DFT results

r2SCAN run on AlCuPtHf in F-43m, no. 216 finished: reflectance dip wavelength = 460 nm, minimum reflectance of the dip = 38 %
r2SCAN run on Hf2CAs in R3m, no. 160 finished: real part of the dielectric constant at a wavelength of 633 nm = 11, imaginary part of the dielectric function at 633 nm = 11
r2SCAN run on Np3HoNa4N8 in C2/m, no. 12 finished: cell volume per atom = 14 Å^3/atom
r²SCAN+rVV10 run on Pm-3m NiAl(110) on R3m BaTiO3(11-20), fit 2 finished: d_min (film–substrate) = 1.79 Å, interface dipole Δ = 1.32 eV
AMSET without the carriers' screening of phonons (r²SCAN's bands fitted to HSE06's, with spin-orbit coupling) run on In3CuSe5 in P1, no. 1 finished: Fröhlich scattering fraction for electrons in the impurity-free crystal at 600 K = 96 %, n-type power factor anisotropy at 600 K (AMSET, best-axis peak over worst-axis value at the same doping) = 1.2, AMSET power factor at 600 K and optimal electron doping along the most favourable axis = 5.7 μW/(cm K²), σ (AMSET, n_e = 10¹⁹ cm⁻³, T = 600 K) = 230 S/cm, μ_n from AMSET at 600 K and 10¹⁹ electrons/cm³ = 144 cm²/Vs
r²SCAN+D3(BJ)-ATM run on AcCsSeTe in R3m, no. 160, uniaxial strain ∥ [0001]: -2.4% finished: cell volume per atom = 42 Å^3/atom
PBEsol run on Sc7Y3O14 in Cm, no. 8, (31-2)-oriented surface finished: surface energy σ = 1.2 J/m2
r²SCAN+U+rVV10 run on NiC4O4·6H2O in P2_1/c, no. 14 finished: magnetisation μ_0M = 0.10 T
r2SCAN run on Cr4Hf2Si5 in Ibam, no. 72 finished: ħω_p = 1.71 eV, root mean square (RMS) electron velocity on the Fermi surface = 1.85 ×10⁵ m/s, product of electrical resistivity ρ and carrier mean free path λ = 33.9 ×10⁻¹⁶ Ω m², plasma frequency along the direction where it is lowest = 1.14 eV, highest plasma frequency ω_p in any direction = 2.41 eV, product of resistivity and electron mean free path along the most favourable axis = 19.6 ×10⁻¹⁶ Ω m²
r²SCAN+rVV10 with HSE06 band edges run on Hg3Se2Cl2 in I2_13, no. 199, native Hg interstitial, under the most favorable growth conditions for the defect (remark: further charges may be stable) finished: charge-state +2 formation energy (E_F at the VB maximum) = -2.30 eV, charge-state +1 formation energy (E_F at the VB maximum) = -0.19 eV, charge-state 0 formation energy (E_F at the VB maximum) = 1.81 eV
PBEsol run on tetragonal calcium wolframate, (001)-plane biaxial strain: +0.75% finished: cell volume per atom = 13 Å^3/atom [expt.: unstrained CaWO4 (I41/a): volume = 13.03 Å³/atom (diffraction)]
r2SCAN run on Ga2ZnSc2 in P4/mbm, no. 127 finished: formation energy = -0.6 eV/atom
a dielectric-dependent hybrid + spin-orbit coupling run on interface of BaTi0.5Hf0.5O3 with SrSnO3, (001) orientation, at the in-plane lattice constant of BaTi0.5Hf0.5O3 (remark: this method failed a lab check: barrier for electrons) finished: band offset CBM(second layer) − CBM(first layer) = -0.620 eV
HSE06 run on Sr2AlNbO6 in Fm-3m finished: calculated band gap E_g = 4.6 eV
r²SCAN+rVV10 run on CrHf3S8 in R-3m finished: density of states at the Fermi level with spin-orbit coupling = 0.48 per eV per atom, cohesive energy with SOC = 5.42 eV/atom
r²SCAN+U run on Mn3TiP4O16 in Pm, no. 6 finished: E_above_hull = 28 meV/atom, density ρ = 3.46 g/cc
r2SCAN run on RuMgCa2O6 in P2_1/c, no. 14, T/K = 300 finished: a-axis lattice thermal conductivity = 5.0 W m-1 K-1, LTC along the b-axis = 4.9 W m-1 K-1, κ_ph ∥ c = 5.8 W m-1 K-1
HSE06 run on CdKPS4 in P2_1/m, no. 11 finished: calculated smallest direct gap = 3.18 eV, calculated SOC-corrected band gap = 3.10 eV
r2SCAN run on SnIn2Ag8 in C2/m, no. 12 finished: PDOS(E_F) of silver 4d orbitals per eV per atom of Ag = 0.045, PDOS(E_F) of indium 5s orbitals per eV per atom of In = 0.092, PDOS(E_F) of indium 5p orbitals per eV per atom of In = 0.45, PDOS(E_F) of tin 5s orbitals per eV per atom of Sn = 0.077, PDOS(E_F) of tin 5p orbitals per eV per atom of Sn = 0.57
r²SCAN+U run on MnP2O6 (manganese(II) metaphosphate) in C2/c, no. 15, T/K = 300 finished: frequency at 50% cumulative lattice thermal conductivity = 95 cm^-1, frequency at 90% cumulative lattice thermal conductivity = 480 cm^-1
r2SCAN run on amorphous InGaZnO4, P incorporated on the Ga site, site-averaged, E_F at VBM, chemical potentials referenced to black P and α-Ga (remark: the same calculation in HSE06 failed its lab check; a learned potential made the glass) finished: ΔE_f (charge state +2) = -3.81 eV
r²SCAN + spin-orbit coupling run on Ga4InAgTe8 in C2, no. 5, hole transport (remark: The undoped crystal's own electrons and holes change the coefficient by 10 μV/K or more up to 10¹⁸ per cm³ at 600 K and up to 10¹⁹ at 900 K, and the second set's often at heavier doping and lower temperature too. Those values, of which some even have their sign reversed, hang on the gap, and on giving electrons and holes the same relaxation time. r2SCAN usually makes a gap too narrow. HSE06 gives these bands a gap of 0.75 eV) finished: Seebeck coefficient α for a doping density of 1e+18/cm³ at 900 K = -146 uV/K, Seebeck coefficient α for a doping density of 1e+19/cm³ at 900 K = 223 uV/K, Seebeck coefficient α for a doping density of 1e+20/cm³ at 900 K = 252 uV/K, Seebeck coefficient α for a doping density of 1e+21/cm³ at 900 K = 85 uV/K
r2SCAN run on CoNiGe4 in R-3m finished: lowest zone-center optical phonon frequency (negative if imaginary) = 77.78 cm^-1
r2SCAN run on ordered TiTa2.5Nb0.5 in I4/mmm, no. 139 finished: Ti-site V_zz = 0.66 ×10²¹ V/m², EFG asymmetry parameter η at the Ti site = 0.18, magnitude of the Ti quadrupole coupling constant = 3.94 MHz, max. NQR freq. (Ti) = 0.841 MHz, Nb-site V_zz = -1.83 ×10²¹ V/m², EFG asymmetry parameter η at the Nb site = 0.00